Computed values

According to r²SCAN+rVV10, GeSeS (P21/c, #14) has a computed smallest direct gap of 2.16 eV.
At the HSE06 hybrid DFT level, Sn2Te5 (C2/m) shows a computed smallest direct gap of 0.80 eV, a computed electronic band gap Eg with SOC included of 0.31 eV and a computed smallest direct gap including spin–orbit coupling (SOC) of 0.78 eV.
At the HSE06 hybrid DFT level, CuZnGaF6 (P-31c, #163) shows a computed smallest direct gap of 2.02 eV, a computed electronic band gap Eg with SOC included of 1.98 eV and a computed smallest direct gap including spin–orbit coupling (SOC) of 1.98 eV.
At the HSE06 hybrid DFT level, ferrous orthotitanate (Fe2TiO4) (C2/c, #15) shows a computed smallest direct gap of 1.97 eV. When Fe2TiO4 (Fd-3m) is measured, the band gap is 2.2 eV.
At the HSE06 hybrid DFT level, potassium triniobate (KNb3O8) (Cmcm, #63) shows a computed smallest direct gap of 4.26 eV and a computed electronic band gap Eg with SOC included of 4.13 eV. Experiment gives it an optical gap of 3.7 eV (at an unstated temperature, on a powder).
According to HSE06 hybrid DFT, K3Mn(AsO4)2 (C2/m) has a computed smallest direct gap of 3.00 eV.
According to HSE06 hybrid DFT, Ba2SrWO6 (I4/m) has a computed smallest direct gap of 4.45 eV, a computed electronic band gap Eg with SOC included of 4.38 eV and a computed smallest direct gap including spin–orbit coupling (SOC) of 4.43 eV.
According to HSE06 hybrid DFT, pentafluorophosphorane (PF5) (P63/mmc, #194) has a computed smallest direct gap of 9.78 eV.